First-principles data

r2SCAN with HSE06 band edges predicts that a F-site vacancy in TaBaF7 (space group Pa-3, cubic) (site 24d at 0.1 0.13 0.77, in the growth that favours it most) has a formation energy with Fermi level at valence band top (charge +1) of -5.60 eV and a formation energy with Fermi level at valence band top (charge 0) of 1.04 eV. DFT-PBEsol predicts that ordered Ge0.5Si0.5O2 (space group Cmmm, orthorhombic) (at 3 GPa) has a lowest optical phonon at the zone centre (negative if imaginary) of 169.4 cm⁻¹, a mean lattice thermal conductivity at 300 K of 54.97 W/(m K) and a mean lattice thermal conductivity at 300 K with a single isotope of each element of 57.86 W/(m K). DFT-PBEsol gives wolframite nickel tungsten oxide (at 6 GPa) a largest spin moment on one atom of 1.485 μB. When NiWO4 (P2/c) is measured, the ordered moment is 2.25 μB (for Ni, by neutron diffraction, on a single crystal). r2SCAN with spin–orbit coupling gives holes in Mg2ScO2(BO3) (space group Pbam) a Seebeck coefficient at 300 K (doping 1e+18 per cm³) of 689 μV/K, a Seebeck coefficient at 300 K (doping 1e+19 per cm³) of 491 μV/K, a Seebeck coefficient at 300 K (doping 1e+20 per cm³) of 295 μV/K and a Seebeck coefficient at 300 K (doping 1e+21 per cm³) of 111 μV/K.